Compound & Space group & System & Theory & Remark & Result & expt. \\
\hline
Ni2ZrSi & Cmcm & - & DFT-r2SCAN & - & absorption of a small sphere in water (400 to 700 nm) 14 μm²/μm³; absorption of a small sphere in water (700 to 1350 nm) 4.1 μm²/μm³ & - \\
TiMoB₄ & Immm & - & DFT-r2SCAN & - & width of hyperbolic range 0.00 eV; mean interband ε2 from 800 to 2500 nm 49 & - \\
Na(110) deposited on LaAlO₃(112̄0) (rhombohedral perovskite structure) & - & - & r²SCAN+rVV10 with HSE06 band edges & - & electron barrier 0.668 eV & - \\
FeInF₆ & P3̄1c & 600 K & r²SCAN+U & - & lattice thermal conductivity within one 100 nm grain (a) 1.7 W/(m K); lattice thermal conductivity within one 100 nm grain (b) 1.7 W/(m K); lattice thermal conductivity within one 100 nm grain (c) 2.9 W/(m K) & - \\
C₄H₈O₂ & P1̄ & - & r²SCAN+rVV10 & - & theoretical band gap 5.64 eV & - \\
CaTiN₂ & R3̄m & - & r²SCAN shifted to the HSE06 gap & - & refractive index at long wavelengths 3.09; electronic permittivity 9.56; refractive index at 589 nm 4.10; birefringence at long wavelengths 0.292; birefringence at 589 nm 0.177; onset of direct absorption at 1 per μm 2.06 eV & - \\
ZnIn₂Ga₆ & P2/m & - & DFT-r2SCAN & - & nearest neighbours (Zn–Ga) 2.66 Å; nearest neighbours (Ga–Ga) 2.70 Å; nearest neighbours (In–Ga) 2.87 Å & - \\
Al₃AsP₂ & Cmc2₁ & - & r²SCAN+rVV10 & - & volume 21.2 Å³/atom & - \\
BaRhIn & P2₁3 & - & DFT-r2SCAN & - & electrons per atom (filled shells, Ba 5p) 5.9; band centre from the Fermi level (filled shells, Ba 5p) -13.79 eV; electrons per atom (filled shells, Rh 4d) 8.7; band centre from the Fermi level (filled shells, Rh 4d) -1.81 eV; electrons per atom (filled shells, In 5s) 1.4; band centre from the Fermi level (filled shells, In 5s) -5.60 eV & - \\
Sc₅MnCu₄ & P4/mmm & - & DFT-r2SCAN & - & plasma frequency 3.58 eV; rms Fermi velocity 3.71 ×10⁵ m/s; resistivity times mean free path 15.7 ×10⁻¹⁶ Ω m²; lowest plasma frequency 1.83 eV; highest plasma frequency 4.19 eV; resistivity times mean free path along best axis 11.8 ×10⁻¹⁶ Ω m² & - \\
CsVN₂ & Fd3̄m & - & PET-OMAD-S (machine-learned potential) & - & lowest optical phonon at the zone centre (negative if imaginary) 81.02 cm⁻¹ & - \\
Cs3KAu3 & C2/m & - & DFT-r2SCAN & - & theoretical band gap with spin-orbit coupling 0.00 eV & - \\
HfRhPdZn & F4̄3m & - & DFT-r2SCAN & - & mean Bader charge (Hf) 1.77 e; mean Bader charge (Rh) -1.10 e; mean Bader charge (Pd) -0.90 e; mean Bader charge (Zn) 0.24 e & - \\
HfNbMo₆ & Amm2 & - & DFT-r2SCAN & - & bulk modulus 233 GPa & - \\
ThScZn₂Ga₂ & P3̄m1 & - & DFT-r2SCAN & - & width of hyperbolic range 0.00 eV; mean interband ε2 from 800 to 2500 nm 32 & - \\
Co₂PtCu₈ & C2/m & - & PBEsol+SOC & - & density of states within about 0.4 eV of the Fermi level 0.720 states/eV per atom; largest spin moment on one atom 1.595 μB; largest orbital moment on one atom, in size 0.138 μB & - \\
ZrRh₄In₃ & I4/mmm & - & DFT-r2SCAN & - & states at the Fermi level per eV per atom of its element (Zr 4d) 0.53; states at the Fermi level per eV per atom of its element (Rh 4d) 0.43; states at the Fermi level per eV per atom of its element (In 5s) 0.035; states at the Fermi level per eV per atom of its element (In 5p) 0.23 & - \\
BaPdPtSn2 & I-4m2 & - & DFT-r2SCAN & - & mean Bader basin volume (Ba) 27.0 Å³; mean Bader basin volume (Pd) 23.2 Å³; mean Bader basin volume (Pt) 27.0 Å³; mean Bader basin volume (Sn) 24.9 Å³ & - \\
infinite-layer SrCuO2 & P4/mmm & +2.4% uniaxial strain along [110] & DFT-PBEsol & - & density of states within about 0.2 eV of the Fermi level 0.183 states/eV per atom; mean Fermi velocity 6.621 10⁵ m/s; Drude plasma energy (mean over directions) 4.080 eV; resistivity times mean free path, ρλ (mean over directions) 20.24 10⁻¹⁶ Ω m²; energy relative to the unstrained cell 5.801 meV/atom; uniaxial stress, positive in tension 5.978 GPa & - \\
tetragonal silicon disulfide & - & In_Si center & the study of a defect (r²SCAN, against HSE06's band edges, with one trapped carrier's self-interaction removed) & - & defect's formation energy in mid-gap, under the growth that favours it 0.32 eV & - \\
Sr3CuAu & C2/m & - & DFT-r2SCAN & - & states at Fermi level with spin-orbit coupling 0.69 per eV per atom & - \\
BaLiCuSi & R3m & lattice parameters set to BaPdCuSi values & vdW-DF & - & density of states within about 0.2 eV of the Fermi level 0.390 states/eV per atom; mean Fermi velocity 4.733 10⁵ m/s & - \\
Rb₃Co₂F₉ & C2 & - & r²SCAN+U & - & field gradient Vzz (Co) 20.5 ×10²¹ V/m²; field gradient's asymmetry (Co) 0.29; quadrupole coupling size (Co) 208 MHz; highest NQR line (Co) 44.2 MHz & - \\
CaGa4 & C2/m & - & DFT-r2SCAN & - & electron phonon coupling lambda 0.37; three lowest branches share of lambda 45 %; superconducting temperature 0.00 K; superconducting temperature anisotropic 0.12 K; Sommerfeld coefficient with phonon enhancement 2.4 mJ/(K² mol of formula units); states of both spins at Fermi level 0.15 per eV per atom & - \\
HfSn6Te8 & R-3 & (10-14) surface & r²SCAN+rVV10 & - & surface energy 0.26 J/m2 & - \\
ZrPdCuAl & F4̄3m & - & DFT-r2SCAN & - & unscreened plasma energy of free electrons 3.84 eV; lowest plasmon 14.74 eV; interband onset 0.42 eV; plasmonic quality −ε1/ε2 at 633 nm 0.08; sunlight absorbed by an opaque piece 49 %; daylight through a 10 nm film 36 % & - \\
Co₂TiSi & Fm3̄m & - & r²SCAN+D4 & - & formation energy -0.71 eV/atom & formation enthalpy -245.6 kJ/mol (powder, 298 K, high-temperature direct synthesis calorimetry) \\
Nb₆WGa & Pm3̄ & - & DFT-r2SCAN & - & absorption of a small sphere in water (400 to 700 nm) 12 μm²/μm³; absorption of a small sphere in water (700 to 1350 nm) 2.9 μm²/μm³ & - \\
magnesium cyanamide (MgCN₂) & R3̄m & - & DFT-HSE06 & - & theoretical band gap 5.15 eV & - \\
BaLaPd₂P₂ & P3̄m1 & external pressure of 6 GPa & DFT-HSE06 & - & volume 21.2 Å³/atom & - \\
tin monoxide (SnO) & Pca2₁ & - & DFT-HSE06 & - & theoretical least direct gap 2.77 eV; theoretical band gap with spin-orbit coupling 2.21 eV; theoretical least direct gap with spin-orbit coupling 2.73 eV & SnO (P4/nmm): smallest direct gap 2.5 eV, band gap 0.7 eV (indirect, optical absorption) \\
NiRu & P4/mmm & lattice parameters set to NiPt values & DFT-r2SCAN & without LO-TO splitting & highest zone-center phonon frequency 183 cm-1 & - \\